Simulation summary

| Crystal | Symmetry | System | Theory | Remark | Result | measured |
|---|---|---|---|---|---|---|
| K2(NO2)(NO3) | Pmn21 | - | derived from HSE06, and from the study of self-trapping (r2SCAN, with the carrier's self-interaction removed), with any spin-orbit correction | - | theoretical band gap (including any spin-orbit correction) minus the self-trapped hole level depth 1.14 eV | - |
| Zn2PbTe4 | I-42m | - | DFT (PBEsol) | - | density of electronic states g(E) within roughly 0.2 eV on either side of the Fermi level 0.299 states/eV per atom | - |
| LaMg2InGe | I4mm | - | DFT (r2SCAN) | - | ε_2 at 3 eV excluding the intraband (Drude) term 14; ε_2 at 5 eV excluding the intraband (Drude) term 7.9 | - |
| ordered Sr0.5Ca0.5Sn | P4/mmm | - | DFT (r2SCAN) | - | magnitude of the Ca quadrupole coupling constant 1.33 MHz; highest pure quadrupole resonance frequency of calcium 0.285 MHz; electric field gradient (EFG) V_zz at tin nuclei -25.9 ×10²¹ V/m²; tin electric field gradient (EFG) asymmetry parameter 0.09 | - |
| amorphous aluminum scandium oxide (Sc/(Al+Sc) = 0.33) | - | - | DFT (r2SCAN) | a learned potential made the glass | static relative permittivity ε_r 11.7 | - |
| RePt3 | R-3m | (10-14)-oriented surface | r2SCAN+rVV10 | - | workfunction 5.52 eV | - |
| Sr4Ru6O18Cl | I23 | - | DFT (r2SCAN) | - | electric field gradient (EFG) V_zz at strontium nuclei 4.79 ×10²¹ V/m²; strontium electric field gradient (EFG) asymmetry parameter 0.17; magnitude of the Sr quadrupole coupling constant 35.4 MHz; highest pure quadrupole resonance frequency of strontium 5.88 MHz; electric field gradient (EFG) V_zz at ruthenium nuclei -4.01 ×10²¹ V/m²; ruthenium electric field gradient (EFG) asymmetry parameter 0.70 | - |
| Cu2HgSiSe2S2 | Fmm2 | N atom occupying a S lattice site (N_{S}) | r2SCAN with HSE06 band edges | - | (−/0) charge transition level above the VBM 0.04 eV; (−/0) charge transition level below the CBM 1.28 eV | - |
| CdPdAu6 | I4/mmm | at 4 GPa | hybrid DFT (HSE06) | doubtful | density of electronic states g(E) within roughly 0.2 eV on either side of the Fermi level 0.274 states/eV per atom | - |
| Mn2Pd3Ni | C2/m | -2.4% axial strain in the [010] direction | DFT (r2SCAN) | - | cell length a 8.341 angstrom; unit-cell parameter b 3.900 angstrom; lattice constant c 5.381 angstrom; theoretical density 9.532 g/cm^3; average nearest-neighbor distance ⟨d_NN⟩ 2.651 angstrom; shortest bond length from Mn to its first coordination sphere 2.647 angstrom | - |
| MgCu2-type ZrFe2 | - | - | PBE0 | - | mean atomic volume 15.7 A^3/atom | volume 14.83 Å³/atom (diffraction) |
| MgCr2V2S8 | Imm2 | - | DFT (r2SCAN) | - | electric field gradient (EFG) V_zz at magnesium nuclei -0.44 ×10²¹ V/m²; magnesium electric field gradient (EFG) asymmetry parameter 0.71; magnitude of the Mg quadrupole coupling constant 2.14 MHz; highest pure quadrupole resonance frequency of magnesium 0.594 MHz; electric field gradient (EFG) V_zz at chromium nuclei 1.00 ×10²¹ V/m²; chromium electric field gradient (EFG) asymmetry parameter 0.29 | - |
| Mn0.25Hf0.75B2 | P6/mmm | disordered solid solution | DFT (r2SCAN) | - | ΔE_f -0.82 eV atom⁻¹ | - |
| MgZr2Ag | P4mm | - | DFT (r2SCAN) | - | elastic constant C11 130 GPa; elastic constant C12 30.7 GPa; elastic constant C13 68.6 GPa; elastic constant C33 109 GPa; elastic constant C44 59.1 GPa; elastic constant C66 24.6 GPa | - |
| ScO2 | C2/m | - | DFT (r2SCAN) | - | min. optical phonon freq. at Γ (imag. as negative) 197.7 cm-1; orientation-averaged phonon thermal conductivity at room temperature 24.20 W/m·K; mean phonon thermal conductivity κ_ph at room temperature, excluding phonon-isotope scattering 24.22 W/m·K | - |
| KTeF5 | Pbcm | - | DFT (r2SCAN) | - | band-gap shift per unit pressure -17.5 meV/GPa; theoretical slope of E_g versus the natural logarithm of volume 0.26 eV; theoretical volume deformation potential of the minimum direct band gap -0.15 eV; inverse volume compressibility 15.0 GPa | - |
| Ca2MgZn | Cmcm | - | DFT (r2SCAN) | - | mean atomic volume 27.8 A^3/atom | - |
| BaSiO3 | R-3m | - | hybrid DFT (HSE06) | - | theoretical smallest direct gap 5.59 eV | - |
| tetragonal SrSnO3 | - | Sn on the Sr site (Sn_{Sr}), at the allowed chemical potentials that minimize its formation energy | r2SCAN with HSE06 band edges | further charges may be stable | defect formation energy ΔH_D,q (q = +2, E_F = E_V) -3.18 eV; defect formation energy ΔH_D,q (q = +1, E_F = E_V) -0.81 eV; defect formation energy ΔH_D,q (q = 0, E_F = E_V) 1.26 eV | - |
| HfRuC | P-62m | - | DFT (r2SCAN) | - | theoretical electronic band gap E_g with SOC included 0.00 eV | - |
| Sr4BaS5 | I4/m | - | TPSSh | - | theoretical E_gap 3.14 eV | - |
| KNaLaTaO5 | P4/nmm | - | DFT (r2SCAN) | - | tantalum 5d occupation number per atom 2.5; Ta 5d-band center vs. VBM (occupied states) -3.02 eV; oxygen 2p occupation number per atom 4.9; O 2p-band center vs. VBM (occupied states) -1.72 eV | - |
| RbPuBr5 | C2/c | - | hybrid DFT (HSE06) | - | theoretical smallest direct gap 1.96 eV | - |
| W4C3 | Cmmm | - | DFT (r2SCAN) | - | mean atomic volume 11.2 A^3/atom | - |
| Y2Pt3ZnAl4 | P-4m2 | - | DFT (r2SCAN) | - | electric field gradient (EFG) V_zz at yttrium nuclei 5.08 ×10²¹ V/m²; yttrium electric field gradient (EFG) asymmetry parameter 0.14; electric field gradient (EFG) V_zz at zinc nuclei -1.09 ×10²¹ V/m²; zinc electric field gradient (EFG) asymmetry parameter 0.00; magnitude of the Zn quadrupole coupling constant 3.21 MHz; highest pure quadrupole resonance frequency of zinc 0.964 MHz | - |
| GeF3 | P42/mcm | - | hybrid DFT (HSE06) | - | theoretical E_gap 5.42 eV | - |
| CuGaSTe | I212121 | - | DFT (r2SCAN) | - | m_e* 0.12 m0 | - |
| LaPtO3 | Pbcm | (110) surface, ending in 2 O over La, from the bulk band edges | hybrid DFT (HSE06) | - | surface ionization potential (IP) 5.26 eV | - |
| EuPtIn4 | Cmcm | - | DFT (r2SCAN) | - | ΔE_f -0.64 eV atom⁻¹ | - |
| lime (CaO) | - | +1.6% axial strain in the [110] direction | DFT (PBEsol) | - | min. optical phonon freq. at Γ (imag. as negative) 260.3 cm-1; mean high-frequency relative permittivity 3.849; isotropically averaged refractive index n(λ → ∞) 1.962 | unstrained CaO (Fm-3m): electronic permittivity 3.28 (square of refractive index); unstrained CaO (lime, rock-salt, Fm-3m): refractive index 1.833 (at 656 nm) |
| ZnSnAsP | P-4 | 2 + 2 superlattice | DFT (PBEsol) | - | directionally averaged hole effective mass (harmonic mean) 0.068 m0 | - |
| TaGaAl2 | I4/mmm | - | DFT (r2SCAN) | - | reflectivity for light of wavelength 450 nm 54 %; reflectivity for light of wavelength 550 nm 56 %; reflectivity for light of wavelength 633 nm 54 %; reflectivity for light of wavelength 650 nm 54 % | - |